Compound; Symmetry; Case; Functional; Result; measured
C2H6N4S; P-1; -; r2SCAN+rVV10; average volume per atom 10.4 A^3/atom; volume = 10.90 Å³/atom (100 K, diffraction)
Ca2Ni3Sn5; Ibam; 119Sn Mössbauer resonance; r2SCAN; ⟨δ⟩ relative to CaSnO3 or SnO2 1.93 mm/s; -
BaCe2CuSe5; I4/mcm; -; r2SCAN+rVV10; "effective mass of holes in the a–b plane 3.3 m_0; c-axis hole effective mass 2.6 m_0"; -
NaAlSeS; Cc; -; r2SCAN shifted to the HSE06 gap; "static refractive index n(0) 2.06; high-frequency dielectric constant 4.23; index of refraction at 589 nm 2.13; Δn (long-wavelength limit) 0.058; birefringence at 589 nm 0.065; Abbe number 20"; -